Calculated properties

- cubic MgO₂: r2SCAN+rVV10 formation energy from the elements -1.93 eV/atom; vs expt.: formation enthalpy = -148.9 kcal/mol, or -2.152 eV/atom (298 K)
- cubic BaPd (Pm3̄m): PBE volumetric mass density 6.84 g/cc, decomposition energy (negative if stable) 72 meV/atom, atomisation energy per atom 3.29 eV/atom, D(EF) 0.06 per eV per atom
- CaMnTe2 (P3m1): r2SCAN site magnetic moment (max.) 4.34 μ_B, magnetisation μ0M 0.00 T, ferromagnetic stabilization energy relative to the lowest competing magnetic order -42.7 meV per magnetic atom
- monoclinic Co₂TeO₆ (Pc): r2SCAN+U formation energy from the elements -1.08 eV/atom
- monoclinic Fe₂CrF₇ (C2/m): r2SCAN+U mean atomic volume 12.4 Å^3/atom
- tetragonal Tl₂BeSiTe₄ (I4̄2m): HSE06 calculated electronic band gap 0.75 eV
- IrCuAl2 (P4/mmm): PBE formation energy from the elements -0.56 eV/atom
- K2Au3 (P3121): r2SCAN volumetric mass density 8.26 g/cc, atomisation energy per atom 2.67 eV/atom, D(EF) 0.307 per eV per atom
- Tl5Se4 (P-3m1): r2SCAN volumetric mass density 8.48 g/cc, decomposition energy (negative if stable) 35 meV/atom, atomisation energy per atom 2.65 eV/atom, D(EF) 0.31 per eV per atom
- MgCu2-type SrAl₂ (Fd3̄m): r2SCAN, from the optical spectrum free-carrier plasma energy 5.35 eV
- Ti₅Al₂C₃ MAX phase: r2SCAN, for the best-conducting or the mean polarisation first plasmon energy Ep (best-conducting or mean polarisation) 16.71 eV
- rock-salt MgO: PBEsol (remark: without LO-TO splitting) maximum zone-center phonon frequency (no LO-TO splitting) 393 cm⁻¹; vs expt.: highest zone-centre phonon = 396 cm⁻¹ (rocksalt, single crystal, 300 K, infrared spectroscopic ellipsometry)
- monoclinic Ca₂BN₂(N₃) (C2/m): r2SCAN+rVV10 mean atomic volume 15.0 Å^3/atom
- shandite Ni₃Sn₂S₂, +2.4% strain applied along the [0001] axis: r2SCAN average DOS within approximately ±0.2 eV of the Fermi level 0.473 states/eV per atom, ΔE vs. the undeformed cell 3.790 meV/atom, uniaxial stress (+ tensile, − compressive) 2.982 GPa
- huntite-type GdAl₃(BO₃)₄: r2SCAN volumetric mass density 4.33 g/cc, decomposition energy (negative if stable) -19 meV/atom, atomisation energy per atom 6.75 eV/atom
- cubic Ti₆Al₂H (Fm3̄m): r2SCAN mean atomic volume 14.8 Å^3/atom
- monoclinic Fe₂V₂O₇ (C2/m): PBE calculated electronic band gap 0.00 eV
- InSeCl (Pmmn): r2SCAN+rVV10 energy separation between the highest and second-highest valence bands at the VBM k-point 1.09 eV, minimum interband spacing to the next-higher band over near-edge electron states 0.05 eV, smallest energy separation to the next band among states near the valence band maximum 0.91 eV, average in-plane electron effective mass 0.27 m0
- tetragonal HfTaNb₄ (P4/mmm): PBEsol with the coupling to phonons electronic specific heat coefficient γ 63.42 mJ/(mol K²)
- AlH3 (R-3c), at 10 GPa: revPBE+D3(BJ) electron band mass 0.35 m0
- rhombohedral Pb₃WO₆ (R3): r2SCAN volumetric mass density 9.41 g/cc, decomposition energy (negative if stable) 58 meV/atom, atomisation energy per atom 5.04 eV/atom
- CuAu-ordered Ga₂PAs: PBE0 calculated min. direct gap 2.563 eV; vs expt.: GaP0.5As0.5 (alloy, F-43m): smallest direct gap = 2.04 eV (polycrystal, 1e+17 carriers per cm³, 300 K, electroreflectance)
- AgCuSn2 (P-3m1): r2SCAN min. optical phonon freq. at Γ (imag. as negative) 89.36 cm⁻¹
- monoclinic K₂CuF₄ (P2₁/c): r2SCAN+rVV10 calculated Eg^dir 2.31 eV
- Sn2GeSi (Pmm2), +1.5% biaxial strain in the (001) plane: GFN1-xTB (tight binding) mean atomic volume 27.9 Å^3/atom
- B2 HfCo (Pm3̄m): PBE site magnetic moment (max.) 1.06 μ_B, magnetisation μ0M 0.34 T, spin polarization ratio at the Fermi energy (absolute value) 29 %, ferromagnetic stabilization energy relative to the lowest competing magnetic order 27 meV per magnetic atom
- D03 Cu₃Al: r2SCAN ⟨ε2^inter⟩ (λ = 800–2500 nm) 0.4, average C_abs/V of a small sphere in water (λ = 700–1350 nm) 0.5 μm² per μm³, average C_abs/V of a small sphere in water (λ = 400–700 nm) 29.6 μm² per μm³
- orthorhombic MnO₂ (Pbcn): r2SCAN+U+rVV10 volumetric mass density 5.32 g/cc, decomposition energy (negative if stable) 16 meV/atom; vs expt.: MnO2 (polianite, P42/mnm): density = 5.04 g/cm³
- half-Heusler YPdSb (F4̄3m): PBE net magnetization 0.00 Bohr magnetons per atom
- hexagonal CeNiZn (P6̄2m): r2SCAN volumetric mass density 8.12 g/cc, atomisation energy per atom 3.73 eV/atom, D(EF) 1.06 per eV per atom
- monoclinic CaAlH₅ (C2/c): HSE06 calculated electronic band gap 4.10 eV
- monoclinic TiICl₂ (C2/m): r2SCAN+U formation energy from the elements -1.58 eV/atom